First-principles data

At the HSE06 level, neutral interstitial O in rubidium chlorochromate [P2$_{1}$/c, monoclinic] (24-atom cell) shows a computed largest gap near E$_{F}$ of 3.838 eV and a computed E$_{gap}$ (HOMO-LUMO) of 3.838 eV.

According to r2SCAN, a neutral vacancy on the Cs sublattice (site 1 of 2) in Cs$_{2}$GeSe$_{4}$ [P$\bar{1}$, triclinic] (28-atom cell) has a computed largest gap near E$_{F}$ of 2.083 eV and a computed E$_{gap}$ (HOMO-LUMO) of 0.000 eV.

At the HSE06 level, Pb incorporated on the Sn sublattice in MgCu$_{2}$SnTe$_{4}$ [I$\bar{4}$2m, tetragonal] (1 in 4) shows a computed largest gap near E$_{F}$ of 0.388 eV and a computed E$_{gap}$ (HOMO-LUMO) of 0.359 eV.

At the HSE06 level, Co incorporated on the Mo sublattice (site 2 of 2) in α-nickel molybdate (1 in 4) shows a computed largest gap near E$_{F}$ of 1.549 eV, a computed E$_{gap}$ (HOMO-LUMO) of 1.549 eV, a total spin magnetic moment of the cell of 11 Bohr magnetons and a largest atomic spin magnetic moment of 2.211 Bohr magnetons. Experimentally, undoped NiMoO4 (C2/m) has a band gap of 2.0 eV.

At the r²SCAN0 level, TlCdCl3 [Imma] shows a computed largest gap near E$_{F}$ of 4.630 eV and a computed E$_{gap}$ (HOMO-LUMO) of 4.630 eV.

According to HSE06, Ti incorporated on the Mg sublattice in wurtzite magnesium telluride (1 in 24) (remark: doubtful) has a computed largest gap near E$_{F}$ of 2.400 eV. In the lab, undoped MgTe (β, wurtzite, P63mc) shows a band gap of 3.49 eV (direct).

According to HSE06, Ag incorporated on the Mg sublattice in LiNbO3-type magnesium titanate [R3c, rhombohedral] (1 in 8) has a computed largest gap near E$_{F}$ of 2.401 eV, a computed E$_{gap}$ (HOMO-LUMO) of 1.326 eV, a total spin magnetic moment of the cell of 1 Bohr magnetons and a largest atomic spin magnetic moment of 0.512 Bohr magnetons. When undoped MgTiO3 (geikielite, R-3) is measured, the band gap is 3.7 eV.

At the HSE06 level, Ge incorporated on the Sn sublattice in stannite-type Cu$_{2}$HgSnSe$_{4}$ (1 in 4) shows a computed largest gap near E$_{F}$ of 0.394 eV and a computed E$_{gap}$ (HOMO-LUMO) of 0.394 eV. In experiments on undoped Cu2HgSnSe4 (tetragonal, I-42m), the band gap is 0.17 eV.

According to DD-PBE0, Na incorporated on the Li sublattice in lithium peroxide [P4$_{2}$/mnm, tetragonal] (1 in 16) has a computed largest gap near E$_{F}$ of 7.963 eV and a computed E$_{gap}$ (HOMO-LUMO) of 7.963 eV. In the lab, undoped LiO (P63/mmc) shows an optical gap of 3.0 eV (powder, 295 K, UV/Vis diffuse reflectance).

According to PBEsol+D3(BJ), Sn incorporated on the In sublattice (next to 1 In and 3 S) in In$_{3}$GaTeS$_{3}$ [Pm, monoclinic] (16.7% Sn) has a computed largest gap near E$_{F}$ of 0.368 eV and a computed E$_{gap}$ (HOMO-LUMO) of 0.000 eV.

According to HISS, LiNbIrAl [F-43m] has a computed largest gap near E$_{F}$ of 0.959 eV and a computed E$_{gap}$ (HOMO-LUMO) of 0.959 eV.

At the LDA level, a neutral Se-on-Te antisite (site 4 of 4) in MgZn5Se2Te4 [P3m1] (36-atom cell) shows a computed largest gap near E$_{F}$ of 0.707 eV and a computed E$_{gap}$ (HOMO-LUMO) of 0.707 eV.